Computed values

MACE-MPA-0 (machine-learned potential) run on MoVB3 (space group Amm2, orthorhombic), Amm2-type order, 56% pairs of dissimilar atoms finished: mean atomic volume = 8.9 Å3/atom
r2SCANh run on Ca16TiSn15O48 (space group P-1) finished: density = 5.51 g cm⁻³, energy above the convex hull of competing phases = 2 meV atom⁻¹
r2SCAN+U+rVV10 run on YFeAsO6 (space group P1) finished: mean atomic volume = 11.7 Å3/atom
r2SCAN+rVV10 run on Pu2UNa2Se6 (space group C2/m, monoclinic) finished: average net Bader charge per Na atom = 0.86 e, average net Bader charge per U atom = 1.98 e, average net Bader charge per Pu atom = 1.72 e, average net Bader charge per Se atom = -1.19 e
r²SCAN run on ZnDyPO (space group R-3m, rhombohedral) (remark: without LO-TO splitting) finished: maximum zone-center phonon frequency (no LO-TO splitting) = 472 cm⁻¹
r²SCAN run on Sn3Pd12Fe (space group P4/mmm, tetragonal) finished: Fe 3d partial density of states at the Fermi level per eV per Fe atom = 0.37, Pd 4d partial density of states at the Fermi level per eV per Pd atom = 0.37, Sn 5s partial density of states at the Fermi level per eV per Sn atom = 0.086, Sn 5p partial density of states at the Fermi level per eV per Sn atom = 0.22
r²SCAN run on AlHg2AgS4 (space group I-42m, tetragonal) finished: NN Al–S separation = 2.26 angstrom, NN Hg–S separation = 2.56 angstrom, NN Ag–S separation = 2.57 angstrom
r²SCAN run on ZrHfSc4 (space group C2/c, monoclinic) finished: saturation magnetization = 0.13 T, electron spin polarisation at ε_F = -4 %
HSE06 run on TlNa3Cs2O4(011) slab (space group P21/c, monoclinic), terminated by O over Na, from the bulk band edges finished: surface EA = 1.04 eV
r²SCAN run on Y2Pd3PtGa4 (space group P-4m2) finished: Y 4d partial density of states at the Fermi level per eV per Y atom = 0.87, Pd 4d partial density of states at the Fermi level per eV per Pd atom = 0.28, Pt 5d partial density of states at the Fermi level per eV per Pt atom = 0.30, Ga 4s partial density of states at the Fermi level per eV per Ga atom = 0.041, Ga 4p partial density of states at the Fermi level per eV per Ga atom = 0.58
r²SCAN run on B-type gadolinium oxide finished: theoretical band gap = 3.99 eV [experimental value: optical gap = 5.1 eV (roughly, at an unstated temperature, by electron energy-loss spectroscopy, on a thinned polycrystal)]
r²SCAN run on Ca3Ru2Zn9 (space group Immm) finished: G = 31.4 GPa, Young's modulus = 81.3 GPa, transverse contraction ratio = 0.29, density = 6.04 g cm⁻³, bulk modulus of elasticity = 64.0 GPa, universal anisotropy index A^U = 0.89
AMSET (on r2SCAN's bands) run on MgLiRbS2 (space group I-4m2, tetragonal) finished: μ_n in the cell = 27.0 cm² V⁻¹ s⁻¹, hole mobility (μ_h) of the cell's absorber = 2.3 cm² V⁻¹ s⁻¹
r²SCAN run on HfCuGaAl (space group Pmmm) finished: compression modulus = 127 GPa
r²SCAN run on RuCo2ScB (space group P4/mmm, tetragonal) finished: mean atomic volume = 12.3 Å3/atom
HSE06 run on Pu2NpF8 (space group C2/m, monoclinic) finished: theoretical single-spin-channel band gap = 4.04 eV
HSE06 run on Ga2MgCa(110) slab (space group Fm-3m, cubic), 12.2 Å thick film (remark: doubtful) finished: work function = 3.63 eV
r²SCAN run on ZrCuNaS3 (space group Cmcm, orthorhombic) finished: mean atomic volume = 19.6 Å3/atom
HSE06 run on U3ReO12 (space group Im-3m), +2.25% biaxial strain in the (110) plane finished: net magnetization = 0.06 Bohr magnetons per atom
r2SCAN+rVV10 run on CaBaGeSe4 (space group P21/m, monoclinic) finished: splitting of the top two valence bands = 0.22 eV
r²SCAN run on Sn3Sc5 (space group P63/mcm, hexagonal) (remark: without LO-TO splitting) finished: maximum zone-center phonon frequency (no LO-TO splitting) = 281 cm⁻¹
r2SCAN+U run on MnNiAg2O4 (space group P2/m, monoclinic) finished: Pugh's ratio B/G = 3.46, v_l = 5.53 km/s, shear-wave speed c_s = 2.53 km/s, average sound velocity = 2.85 km/s, θ_Debye = 372 K, minimum lattice thermal conductivity = 1.1 W/(m·K)
r²SCAN run on IrFeLaSi2 (space group I-4m2, tetragonal) finished: maximum magnetic moment on an individual atom = 1.76 μB, saturation magnetization = 0.00 T, absolute spin polarisation at the Fermi level = 0.00 %, energy gain of the FM state over the most stable alternative spin configuration = -38 meV per magnetic atom
r2SCAN+rVV10 run on NaTl2PaBr8 (space group P2/m) finished: mean atomic volume = 36.9 Å3/atom
optB86b-vdW run on ε-gallium selenide finished: net magnetization = 0.00 Bohr magnetons per atom
r²SCAN run on Ag2BaF4 (space group I41/a, tetragonal) finished: band gap pressure coefficient = -56.9 meV/GPa, theoretical band gap volume deformation potential = 2.27 eV, theoretical direct-gap volume deformation potential a_V = 2.27 eV, bulk modulus of elasticity = 39.9 GPa
r2SCAN+rVV10 run on IrCdKCl6 (space group P312, trigonal), iridium-193 Mössbauer spectra finished: Ir Mössbauer shift δ (w.r.t. Ir metal) = -1.98 mm/s
r²SCAN run on Pt2RuV (space group P4/mmm, tetragonal) (remark: doubtful) finished: density = 15.82 g cm⁻³, average nearest-neighbour interatomic distance = 2.684 angstrom, unit-cell edge length a = 3.795 angstrom, unit-cell parameter c = 3.952 angstrom, mean bond length between the Ru site and its 12 nearest neighbours = 2.721 angstrom
r2SCAN+rVV10 run on Ba2HgTeO6 (space group Fm-3m) finished: mean atomic volume = 15.0 Å3/atom
optB88-vdW run on HfSSe (space group P-3m1) finished: frequency of the lowest Γ-point optical mode (negative values denote imaginary frequencies) = 28.39 cm⁻¹
r2SCAN+U run on LaFe3(BO3)4 (space group R32), (11-23) surface, ending in 2 O (out of 3 O) over B, half a plane of Fe, O, half a plane of O, Fe, half a plane of B, O (out of LaO), half a plane of O and 3 O, from the bulk band edges finished: surface ionization potential = 6.96 eV
r²SCAN run on Cu2NiSn (space group P4/mmm), -3% uniaxial strain along [110] finished: mean atomic volume = 13.3 Å3/atom [experimental value: unstrained Cu2NiSn (Fm-3m): volume = 13.26 Å³/atom (diffraction)]